Calculated properties

| formula | space group | method | remark | result | measured |
|---|---|---|---|---|---|
| MgCo4O8 | C2 | HSE06 | - | maximum absolute local magnetic moment on Co (atomic-sphere integration) 1.05 μB | - |
| MgAl2VO6 | P1 | HSE06 | - | maximum absolute local magnetic moment on V (atomic-sphere integration) 0.77 μB | - |
| Cs₃Ag₂HgF₉ | #164 | HSE06 | - | maximum absolute local magnetic moment on Ag (atomic-sphere integration) 0.53 μB; maximum absolute local magnetic moment on F (atomic-sphere integration) 0.16 μB | - |
| Ni₅GeS₂ | #139 | HSE06 | - | maximum absolute local magnetic moment on Ni (atomic-sphere integration) 0.57 μB | - |
| beta-FePO₄ | - | HSE06 | - | maximum absolute local magnetic moment on Fe (atomic-sphere integration) 3.89 μB; maximum absolute local magnetic moment on O (atomic-sphere integration) 0.11 μB | FePO4 (Pnma): ordered moment = 4.15 μB (for Fe, at 2 K, by neutron diffraction, on a powder) |
| Na₂Cu₂PoO₆ | #12 | HSE06 | - | maximum absolute local magnetic moment on Cu (atomic-sphere integration) 0.73 μB; maximum absolute local magnetic moment on O (atomic-sphere integration) 0.11 μB | - |
| Rb3Sr2UO6 | C2/m | HSE06 | - | maximum absolute local magnetic moment on U (atomic-sphere integration) 0.90 μB | - |
| ZnMnO₂ | #33 | HSE06 | - | maximum absolute local magnetic moment on Mn (atomic-sphere integration) 4.05 μB | - |
| La₁₂Ni₆O₂₅ | #21 | HSE06 | - | maximum absolute local magnetic moment on Ni (atomic-sphere integration) 1.55 μB | - |
| CuTiTeO₆ | #15 | HSE06 | - | maximum absolute local magnetic moment on Cu (atomic-sphere integration) 0.79 μB | - |
| LiBiNiF6 | P42nm | HSE06 | - | maximum absolute local magnetic moment on Ni (atomic-sphere integration) 1.76 μB | - |
| Ba4ZrV3O12 | C2 | HSE06 | - | maximum absolute local magnetic moment on V (atomic-sphere integration) 0.75 μB | - |
| K₆PdF₁₂ | #148 | HSE06 | - | maximum absolute local magnetic moment on F (atomic-sphere integration) 0.34 μB | - |
| Tl₂VBr₂Cl₄ | #71 | HSE06 | - | maximum absolute local magnetic moment on V (atomic-sphere integration) 0.96 μB | - |
| CsRb2WCl8 | P-1 | HSE06 | - | maximum absolute local magnetic moment on W (atomic-sphere integration) 0.60 μB | - |
| CuMg₃₁O₃₂ | #221 | HSE06 | - | maximum absolute local magnetic moment on Cu (atomic-sphere integration) 0.77 μB | - |
| YbVO₃ | #2 | HSE06 | - | maximum absolute local magnetic moment on V (atomic-sphere integration) 1.50 μB; maximum absolute local magnetic moment on Yb (atomic-sphere integration) 0.97 μB | YbVO3 (Pnma): ordered moment = 1.37 μB (for V, 1.5 K, neutron powder diffraction) |
| YNi₂SbO₆ | #146 | HSE06 | - | maximum absolute local magnetic moment on Ni (atomic-sphere integration) 1.70 μB | - |
| MgMn₃CrO₈ | #12 | HSE06 | - | maximum absolute local magnetic moment on Mn (atomic-sphere integration) 3.33 μB; maximum absolute local magnetic moment on Cr (atomic-sphere integration) 2.46 μB | - |
| EuWF6 | C2/m | HSE06 | - | maximum absolute local magnetic moment on Eu (atomic-sphere integration) 6.66 μB; maximum absolute local magnetic moment on W (atomic-sphere integration) 1.02 μB | - |
| Tl₂Ni(H₂P₂O₇)₂·2H₂O | #2 | HSE06 | - | maximum absolute local magnetic moment on Ni (atomic-sphere integration) 1.75 μB | - |
| ErCrO3 | Pnma | HSE06 | 4f moments left out | maximum absolute local magnetic moment on Cr (atomic-sphere integration) 2.41 μB | ordered moment = 2.9 μB (orthorhombic perovskite, for Cr, neutron diffraction) |
| Fr₂CeAgCl₆ | #225 | HSE06 | - | maximum absolute local magnetic moment on Ce (atomic-sphere integration) 0.98 μB | - |
| ZnCrSiO5 | P-1 | HSE06 | - | maximum absolute local magnetic moment on Cr (atomic-sphere integration) 1.73 μB | - |